DFT results

SnGeAs2Se2 [Pnna] was studied in rVV10, where its calculated band gap equals 0.92 eV. Within DFT-HSE06, SnO2 [Pnma] (on the lattice of TiO2) is found to have a calculated band gap of 4.04 eV. In experiments on SnO2 (P42/mnm), the band gap is 3.7 eV (n-type). Within DFT-HSE06, CsCO₂N₅ [C2/c] is found to have a calculated band gap of 4.27 eV. Sc₆SnSe₃ [P2₁/m] was studied in DFT-r2SCAN, where its calculated band gap equals 0.00 eV. Within DFT (LDA), Pt₇Ni [Fm3̄m] is found to have a calculated band gap of 0.00 eV. MgHfTe3 [R-3] was studied in DFT-HSE06, where its calculated band gap equals 1.03 eV. Li₄PbO₄ [Cmcm] was studied in DFT-HSE06, where its calculated band gap equals 3.00 eV. Within HISS, MoP₂ [C2/m] is found to have a calculated band gap of 0.00 eV. Measurements on MoP2 (orthorhombic Cmc21) find a band gap of 0 eV (metallic, no gap). Nb₈Mo₆FeNi [Fmmm] was studied in BEEF-vdW, where its calculated band gap equals 0.00 eV. Ga₁₁O₁₅N [P1] was studied in DFT-r2SCAN, where its calculated band gap equals 2.48 eV. Co₂FeSi [Pm3̄m] was studied in DFT-PBEsol, where its calculated band gap equals 0.00 eV. Within GW (G0W0@r²SCAN), BaNb₂O₆ [C222₁] is found to have a calculated band gap of 4.75 eV. In experiments on it, the band gap is 3.77 eV (powder, diffuse reflectance). Within DFT-HSE06, AlBN2 [R3m] is found to have a calculated band gap of 4.55 eV. Pd3Se2 [R32] was studied in DFT-r2SCAN, where its calculated band gap equals 0.00 eV. Within HSE12s+SOC, Y₂Pt₂In [P4/mbm] (+1.5% isotropic strain within the (001) plane) is found to have a calculated band gap of 0.00 eV. Within DFT-HSE06, LuRuH4 [Ama2] is found to have a calculated band gap of 0.00 eV. ordered Mg₀.₂₅Zn₀.₇₅S [P4̄3m] was studied in DFT-HSE06, where its calculated band gap equals 3.57 eV. Experimentally, Mg0.25Zn0.75S (alloy, P63mc) has a band gap of 3.95 eV (film, 300 K, optical transmission). NaCuSe₃ [C2/c] was studied in DFT-HSE06, where its calculated band gap equals 0.00 eV. The (100) surface of CaAlSiN3 [P21] (9.8 Å film) was studied in DFT-HSE06, where its calculated band gap equals 3.30 eV. When bulk CaAlSiN3 (alloy, Cmc21) is measured, the band gap is 5.0 eV. Ti₂PtGe₂ [C2/m] was studied in DFT-HSE06, where its calculated band gap equals 0.00 eV. Sr₂HfGeO₆ [I4/m] was studied in DFT-HSE06, where its calculated band gap equals 6.40 eV. Within DFT-HSE06, ordered Tl₃Te₁.₅S₀.₅ [C2/m] is found to have a calculated band gap of 0.00 eV. Within DFT-HSE06, Cs3AcV2S8 [P-3m1] is found to have a calculated band gap of 2.27 eV. Within HISS, WV₃C₄ [Pmm2] (using the WMo₃C₄ cell parameters) is found to have a calculated band gap of 0.00 eV.